Simulation summary

PBEsol with the coupling to phonons run on Rh3LaB2 (#191) finished: linear specific heat coefficient = 12.26 mJ/(mol K²) [expt.: Sommerfeld coefficient 11.82 mJ/(mol K²) (from the heat capacity, on a polycrystal)]
PBEsol with the coupling to phonons run on Ta2Se (P4/nmm) finished: linear specific heat coefficient = 10.21 mJ/(mol K²) [expt.: Sommerfeld coefficient 12.39 mJ/(mol K²) (from the low-temperature heat capacity, on a polycrystal)]
PBEsol with the coupling to phonons run on LaRuSi3 (I4mm) finished: linear specific heat coefficient = 6.69 mJ/(mol K²) [expt.: Sommerfeld coefficient 6.5 mJ/(mol K²) (at a low temperature, by relaxation calorimetry, on a polycrystal)]